Computed values

Task: estimate the PBEsol result for RuAl$_2$ (No. 70).
Answer: minimum optical phonon frequency ω$_{min}$ at the Γ point (imaginary modes negative) 133.1 cm-1, average linear CTE at 300 K 8.051 ppm/°C, Grüneisen parameter at 300 K 1.670, heat capacity at 300 K under constant pressure 65.04 J/(mol K) and S(298.15 K) 65.34 J/(mol K)
Experiment gives it a heat capacity of 62.01 J/(mol K) (orthorhombic TiSi2 type, ceramic, 300 K, laser flash).

Task: estimate the PBEsol result for VCr$_2$ (No. 139).
Answer: minimum optical phonon frequency ω$_{min}$ at the Γ point (imaginary modes negative) 252.2 cm-1, average linear CTE at 300 K 6.250 ppm/°C, basal-plane linear expansion coefficient α$_⊥$ at 300 K 6.210 ppm/°C, linear expansion coefficient α$_{∥c}$ at 300 K 6.332 ppm/°C, Grüneisen parameter at 300 K 1.522 and heat capacity at 300 K under constant pressure 67.05 J/(mol K)

Q: What does r2SCAN give for Al3NP2 (Imm2)?
A: The minimum optical phonon frequency ω$_{min}$ at the Γ point (imaginary modes negative) is 160.1 cm-1, the average linear CTE at 300 K is 4.133 ppm/°C, the Grüneisen parameter at 300 K is 0.737, the heat capacity at 300 K under constant pressure is 114.96 J/(mol K) and the S(298.15 K) is 102.42 J/(mol K).

Q: What does PET-OMAD-S (machine-learned potential) give for PdAs2 (C2/c)?
A: The minimum optical phonon frequency ω$_{min}$ at the Γ point (imaginary modes negative) is 70.45 cm-1, the average linear CTE at 300 K is 5.550 ppm/°C, the Grüneisen parameter at 300 K is 0.486, the heat capacity at 300 K under constant pressure is 70.08 J/(mol K) and the S(298.15 K) is 100.62 J/(mol K).

Q: What does PBEsol give for TaNi2Ga (Fm-3m)?
A: The minimum optical phonon frequency ω$_{min}$ at the Γ point (imaginary modes negative) is 139.8 cm-1, the average linear CTE at 300 K is 11.15 ppm/°C, the Grüneisen parameter at 300 K is 2.303, the heat capacity at 300 K under constant pressure is 98.96 J/(mol K) and the S(298.15 K) is 147.84 J/(mol K).

Q: What does PET-OMAD-S (machine-learned potential) give for CaNiC$_2$ (No. 38)?
A: The minimum optical phonon frequency ω$_{min}$ at the Γ point (imaginary modes negative) is 193.5 cm-1, the average linear CTE at 300 K is 9.051 ppm/°C, the Grüneisen parameter at 300 K is 1.199, the heat capacity at 300 K under constant pressure is 74.60 J/(mol K) and the S(298.15 K) is 72.84 J/(mol K).

Q: What does r2SCAN give for SiSSe (I212121)?
A: The minimum optical phonon frequency ω$_{min}$ at the Γ point (imaginary modes negative) is 72.88 cm-1, the average linear CTE at 300 K is 10.07 ppm/°C, the Grüneisen parameter at 300 K is 0.539, the heat capacity at 300 K under constant pressure is 64.02 J/(mol K) and the S(298.15 K) is 82.02 J/(mol K).

Task: estimate the PBEsol result for RuAsSe (No. 14).
Answer: minimum optical phonon frequency ω$_{min}$ at the Γ point (imaginary modes negative) 114.8 cm-1, average linear CTE at 300 K 6.489 ppm/°C, Grüneisen parameter at 300 K 1.391, heat capacity at 300 K under constant pressure 68.88 J/(mol K) and S(298.15 K) 80.16 J/(mol K)